- ZrAlCN (P3m1), neutral N vacancy (V_N), N-rich: DFT-r2SCAN E_form 3.77 eV
- MnScF5 (C2/c): r2SCAN+U (remark: elastically unstable) elastic constant C44 0.0 GPa, elastic constant C55 53.7 GPa, elastic constant C66 9.5 GPa, elastic constant C15 49.7 GPa, elastic constant C25 -17.1 GPa, elastic constant C35 -14.3 GPa
- C16H10CdN4O4S2 (P-1): r2SCAN+rVV10 N 2p orbital occupancy per atom 3.9, centroid of the occupied N 2p PDOS (E_VBM = 0) -5.32 eV, H 1s orbital occupancy per atom 0.6, centroid of the occupied H 1s PDOS (E_VBM = 0) -6.91 eV, S 3p orbital occupancy per atom 3.9, centroid of the occupied S 3p PDOS (E_VBM = 0) -3.74 eV
- Y2Co2SiGe (Imma): HSE12s calculated energy gap 0.00 eV
- Mg2RhZn (Pm): DFT-r2SCAN CIELAB lightness 77, a* (CIELAB colour) -1, colour coordinate b* 6, chroma (C*_ab) 6
- GeV4Se4S4 (F-43m): DFT-r2SCAN atomic volume 19.5 Å³/atom
- Nb2ON2F (C2/m): DFT-r2SCAN atomic volume 13.6 Å³/atom
- CoNiPd (C2/m): r2SCAN+SOC spin magnetisation 0.97 T
- CrP2S7 (C2): r2SCAN+rVV10 G 8.9 GPa, Young's modulus 23.4 GPa, Poisson ratio (ν) 0.31, mass density 2.31 g/cm³, bulk modulus under hydrostatic loading 16.5 GPa, universal anisotropy index (5G_V/G_R + K_V/K_R − 6) 4.9
- ZrTaNb3 (Cmcm): DFT-r2SCAN unscreened plasma energy of the conduction electrons 6.25 eV, minimum unscreened plasma energy over polarizations 5.08 eV, lowest bulk plasmon energy 13.03 eV, −ε_1/ε_2 at 633 nm 0.50, solar-weighted absorptance of an optically thick sample 30 %, visible light transmission (VLT) through a 10 nm film 32 %
- EuAl2Si2 (P-3m1): DFT-r2SCAN unscreened plasma energy of the conduction electrons 2.48 eV, minimum unscreened plasma energy over polarizations 1.56 eV, lowest bulk plasmon energy 14.60 eV, solar-weighted absorptance of an optically thick sample 58 %, visible light transmission (VLT) through a 10 nm film 32 %, hyperbolic spectral bandwidth Δ(ħω) 0.00 eV
- Ga5Al3Sb5As3 (Pm): DFT-r2SCAN atomic volume 27.1 Å³/atom
- BaNbSbO6 (P-31c), F atom occupying an O lattice site (F_O), defect formation energy minimized over growth conditions: r2SCAN with HSE06 band edges ΔE_f(q = +1) with the Fermi energy at the VBM -2.40 eV, ΔE_f(q = -1) with the Fermi energy at the VBM 4.74 eV
- LuAlO3 (I4/mcm), holes: HSE06+SOC thermopower at 300 K for a doping level of 1e+18 cm⁻³ 776 μV/K, thermopower at 300 K for a doping level of 1e+19 cm⁻³ 578 μV/K, thermopower at 300 K for a doping level of 1e+20 cm⁻³ 383 μV/K, thermopower at 300 K for a doping level of 1e+21 cm⁻³ 201 μV/K
- SrAl2Te4 (Cccm): r2SCAN+rVV10 K/μ 1.60, speed of longitudinal sound waves 3.35 km s⁻¹, shear wave velocity 1.95 km s⁻¹, Debye velocity 2.17 km s⁻¹, Debye temperature 201 K, amorphous limit of the lattice thermal conductivity 0.39 W/(m K)
- Ca2Cu2Sn (Immm): DFT-r2SCAN enthalpy of formation -0.39 eV atom⁻¹
- MgO (Fm-3m), -1% [001] uniaxial strain: PET-OMAD-S (machine-learned potential) atomic volume 9.3 Å³/atom [lab value: unstrained MgO (Fm-3m): volume 9.35 Å³/atom (300 K, diffraction)]
- AlP (100) grown on TaVO5 (100): r2SCAN+rVV10 with HSE06 band edges valence band offset ΔE_v (positive if lower in TaVO5) 2.28 eV, conduction band offset ΔE_c (positive if lower in TaVO5) 1.05 eV
- CaNiC2 (Amm2): vdW-DF-C09 atomic volume 12.3 Å³/atom
- Bi3InMo2O12 (C2/c), T = 300 K: DFT-r2SCAN lattice thermal conductivity κ_L 1.4 W/(m K), κ_lat without phonon-isotope scattering 1.4 W/(m K), lattice thermal conductivity of a polycrystal with 100 nm grains 1.2 W/(m K), phonon thermal diffusivity 0.63 mm²/s, heat capacity at constant volume (C_v) 2.29 MJ/(m³ K), heat-capacity-weighted anharmonic linewidth (% of frequency) 3.3
- C9H5CrNO4 (P21/c), F atom occupying an O lattice site (F_O), 4e site (0.45, 0.62, 0.05): DFT-HSE06 acceptor ionization energy (-/0) 2.16 eV, charge-state transition level (-/0) under the CBM 0.54 eV
- YMnTeO6 (C2/c): r2SCAN+U magnetic moment 0.00 μ_B/atom
- La8Rh5Ir (I-4): DFT-r2SCAN calculated SOC-corrected band gap 0.00 eV
- CdMnI4 (C2/m): r2SCAN+U+rVV10 shifted to the HSE06 gap zero-frequency electronic refractive index 2.21, high-frequency dielectric constant 4.87, 589 nm refractive index 2.31, birefringence Δn at long wavelengths 0.049, Δn at 589 nm 0.060, ν_d 16
- Y3Zn3Ge2 (Cmcm): DFT-r2SCAN atomic volume 21.4 Å³/atom
- NiCuGa2 (Pnma): DFT-r2SCAN ε″ (interband, 0.5 eV) 53, ε″ (interband, 0.75 eV) 28, ε″ (interband, 1 eV) 20, ε″ (interband, 1.25 eV) 19, ε″ (interband, 1.5 eV) 20, ε″ (interband, 2 eV) 27
- HoOsB2 (Pnma): DFT-r2SCAN plasma frequency 1.88 eV, rms electron group velocity at E_F 2.17 ×10⁵ m/s, figure of merit ρ_0λ 32.5 ×10⁻¹⁶ Ω m², lowest free-carrier plasma energy 1.70 eV, largest principal value of ω_p 2.06 eV, resistivity–mean free path product along the best axis 28.7 ×10⁻¹⁶ Ω m²
- Cd4STe3 (R3m): DFT-HSE06 calculated energy gap 1.12 eV
- Sr3In2P4 (Pnnm), vanadium atom occupying an In lattice site, defect formation energy minimized over growth conditions: r2SCAN+rVV10 with HSE06 band edges ΔE_f(q = +2) with the Fermi energy at the VBM 0.30 eV, ΔE_f(q = +1) with the Fermi energy at the VBM 0.47 eV, ΔE_f(q = 0) with the Fermi energy at the VBM 1.06 eV, ΔE_f(q = -1) with the Fermi energy at the VBM 2.38 eV, ΔE_f(q = -2) with the Fermi energy at the VBM 4.35 eV
- Li4TaN3 (Ibca): DFT-r2SCAN rms vibrational amplitude of lithium along a single axis at T = 0 K 0.080 Å, rms vibrational amplitude of tantalum along a single axis at T = 0 K 0.027 Å, rms vibrational amplitude of nitrogen along a single axis at T = 0 K 0.055 Å
- KFeF4 (Pnma): r2SCAN+U electron density-of-states effective mass 42 m0, N_c at 300 K 6.9e+21 cm⁻³, spacing of the two lowest conduction bands in the spin channel of the CBM 0.00 eV, hole effective mass 5.4 m0, DOS effective mass m*_DOS (holes) 7.1 m0, hole effective density of states (Nv) at 300 K 4.8e+20 cm⁻³
- RbErS2 (R-3m): r2SCAN+rVV10 (remark: 4f levels left out) energy above the hull (EAH) 0.0 meV/atom, mass density 5.00 g/cm³